Within r2SCAN, MnGa4 (space group Im-3m) (at 300 K) is found to have a cubic forces at classical thermal displacements percent of harmonic of 15, a four phonon percent of heat carrying phonons scattering of 11 and a tunnelling percent of conductivity of 2. Within r2SCAN+rVV10, trigonal Y2GeBr2 (space group No. 164) is found to have an electron density of states mass of 1.1 m_e, an effective density of conduction states at 300 K of 3e+19 per cm³, a distance to the next conduction band of 2.37 eV, a hole mass of 1.1 m_e, a hole density of states mass of 2.5 m_e and an effective density of valence states at 300 K of 9.7e+19 per cm³. triclinic C10H17N3O6 (space group No. 2) was studied in r2SCAN+rVV10, where its energy above hull equals 366 meV/atom, its cohesive energy equals 4.38 eV/atom and its density equals 1.45 g/cm³. Within r2SCAN, cubic Dy4MgRu (space group No. 216) is found to have a density of 8.11 g/cm³ and a states at Fermi level of 0.94 per eV per atom. Within SG4, Sc4SbTe2S2 (space group C2/m) is found to have a density of states within about 0.4 eV of the Fermi level of 0.344 states/eV per atom. Within r2SCAN, monoclinic BiCrO4F (space group No. 12) is found to have an energy above hull of 0.0 meV/atom, a cohesive energy of 4.43 eV/atom, a density of 5.10 g/cm³ and a formation energy with spin-orbit coupling of -1.775 eV/atom. Within r2SCAN+rVV10, C6H4Br2 (space group P21/c) is found to have an energy above hull of 175 meV/atom, a cohesive energy of 4.85 eV/atom and a density of 2.47 g/cm³. Within LDA, a B atom occupying a Si lattice site in trigonal TiSiC2 (space group No. 156) (1 in 9) (remark: doubtful) is found to have a net spin moment of the cell of 0.000 μB and a largest spin moment on one atom of 0.000 μB. tetragonal Ti5TaSn2 (space group No. 115) was studied in r2SCAN, where its states at the Fermi level equals 1.00 per eV per atom. Within r2SCAN shifted to the HSE06 gap, Pr2MoTe4O14 (space group P-1) is found to have a refractive index at 589 nm (at 17° from b) of 2.01, a refractive index at 589 nm (at 33° from c) of 2.06 and a refractive index at 589 nm (at 16° from a) of 2.11. tetragonal BaTiO3(100)/CuInTe2(001) was studied in r2SCAN+rVV10, where its shortest distance across equals 2.17 Å. hexagonal La3Rh2NiSn3 (space group No. 189) was studied in HSE06, where its bulk modulus equals 97 GPa. Within r2SCAN, MgZnSnO4 (space group Imma) is found to have a volume of 11 Å³ per atom. monoclinic La4SiTeSe2 (space group No. 10) was studied in r2SCAN+rVV10, where its permittivity at 633 nm (ε1) equals 3.2 and its permittivity at 633 nm (ε2) equals 6.0. tetragonal HfSnO4 (space group No. 119) (at 300 K) was studied in r2SCAN, where its frequency below which heat is carried (50%) equals 78 cm-1 and its frequency below which heat is carried (90%) equals 225 cm-1. Ga vacancy in beta-Ga2O3 (space group C2/m) (site 4i at 0.09 0 0.29, in the growth that favours it most) was studied in r2SCAN with HSE06 band edges (remark: further charges may be stable), where its formation energy with Fermi level at valence band top (charge -3) equals 11.63 eV. tetragonal PuMnRuSi2 (space group No. 119) was studied in r2SCAN, where its states at Fermi level with spin-orbit coupling equals 1.06 per eV per atom. A (10-14) slab of rhombohedral Ba2In2Te3 (space group No. 166) was studied in r2SCAN+rVV10, where its surface energy equals 0.4 J/m². YNi2Si (space group Pnma) was studied in r2SCAN, where its field gradient Vzz (Si) equals 1.56 ×10²¹ V/m² and its field gradient's asymmetry (Si) equals 0.82. Within r2SCAN+rVV10, ZnSe is found to have a bulk modulus of 68 GPa. As measured, it has a bulk modulus of 62.4 GPa. Within r2SCAN, TmPd2Si (space group Pnma) (remark: metallic, and in good metals electrons carry most of the heat) is found to have a bulk over shear modulus of 2.56, a longitudinal sound speed of 4.66 km/s, a transverse sound speed of 2.36 km/s, a mean sound speed of 2.65 km/s, a Debye temperature of 307 K and a minimum lattice thermal conductivity of 0.79 W/(m K). Within r2SCAN+U, monoclinic Ni2V8O15 (space group No. 15) is found to have a states at the Fermi level of 0.14 per eV per atom. tetragonal Sc2FeCu (space group No. 123) was studied in r2SCAN, where its density equals 5.17 g/cm³. Ti3V3MoFe (space group R-3) (2 + 2 superlattice) was studied in PBEsol, where its density of states within about 0.4 eV of the Fermi level equals 1.291 states/eV per atom.